Computed values

1. Fe3CoMn2 (P4/mmm): LDA DOS within ~0.2 eV of E_F 1.566 states/eV per atom, largest atomic spin magnetic moment 0.000 μ_B
2. ZrHf2W (P4/mmm): r2SCAN DOS within ~0.2 eV of E_F 1.403 states/eV per atom, mean Fermi speed 3.676 10⁵ m/s, direction-averaged ω_p 5.555 eV, Drude ħω_p (ab-plane component) 6.160 eV, Drude plasma frequency for light polarized along c 4.084 eV, ρ_0λ averaged over transport directions 6.754 10⁻¹⁶ Ω m²
3. PtAuAgZn (110) (P4mm), 8.1 Å thick layer: r2SCAN (remark: doubtful) DOS within ~0.2 eV of E_F 0.342 states/eV per atom
4. Sc5Ag4Cd (P4/mmm): r2SCAN (remark: doubtful: the average over energy may be far from the value at the Fermi level itself, and can even change the other way) DOS within ~0.2 eV of E_F 0.759 states/eV per atom
5. La4PtSe3 (Cmmm), -1% uniaxial strain along [010]: r2SCAN DOS within ~0.2 eV of E_F 0.704 states/eV per atom, total energy per atom referenced to zero strain 0.977 meV per atom, σ_uniaxial (tensile > 0) -1.057 GPa
6. HfTi2Cr2N5 (R3m), (10-10) in-plane biaxial strain of -3.6%, no out-of-plane cell relaxation: HSE06 DOS within ~0.2 eV of E_F 0.187 states/eV per atom, DOS spin polarization near E_F -34.94 %, largest atomic spin magnetic moment 2.394 μ_B
7. L12 Fe3Ga (Pm-3m): LDA DOS within ~0.2 eV of E_F 0.648 states/eV per atom, mean Fermi speed 2.677 10⁵ m/s, DOS spin polarization near E_F 5.58 %, largest atomic spin magnetic moment 2.227 μ_B [measured: Fe3Ga (Fm-3m): ordered moment = 1.7 μB (for Fe)]
8. B3Al2N3P2 (R3m): TASK DOS within ~0.2 eV of E_F 0.130 states/eV per atom